Computed values

Crystal; Symmetry; Case; Functional; Cell volume per atom [A^3/atom]; experimental value
Ti4RuFe3; I4/mmm; at 4 GPa; PBEsol; 12.6; -
CaAlB3O7; P3m1; -; r2SCAN; 8.4; CaAlB3O7 (Cmme): volume = 8.51 Å³/atom (diffraction)